Rb2NpW3O12 (R-3m) by r²SCAN+U -> calculated band gap 1.44 eV
Zr6C2B (No. 162), on the lattice of Zr6C2N by HSE12s -> calculated band gap 0.00 eV
CsKCoBr4 (No. 11) by r²SCAN+U+rVV10 -> calculated band gap 3.24 eV
CsBe2(BO3)F2 (R32) by r2SCAN -> calculated band gap 6.67 eV; vs experimental value: optical gap = 8.23 eV (UV absorption edge)
V2Se3 (No. 2) by HSE06 -> calculated band gap 0.00 eV
BiRhHf15Ti7O48 (No. 35) by r²SCANh -> calculated band gap 2.38 eV
BeZnS2 (No. 115), -1.5% uniaxial strain along [001] by r2SCAN -> calculated band gap 3.59 eV
SrSi(PO4)2 (No. 12) by HSE06 -> calculated band gap 7.49 eV
Cu4Au3Ga4 (P1) by r2SCAN -> calculated band gap 0.00 eV
BiSb3SeTe5, two-dimensional structure, +2% uniaxial strain in its plane, at right angles to a shortest lattice vector by r2SCAN -> calculated band gap 0.83 eV
tetragonal TlInSe2 (No. 140) by HSE06 with spin-orbit coupling -> calculated band gap 0.90 eV; vs experimental value: band gap = 1.1 eV
ordered CdSe0.6Te0.4 (No. 44) by TASK -> calculated band gap 1.76 eV; vs experimental value: CdSe0.6Te0.4 (hexagonal, P63mc): band gap = 1.55 eV (film, optical absorption)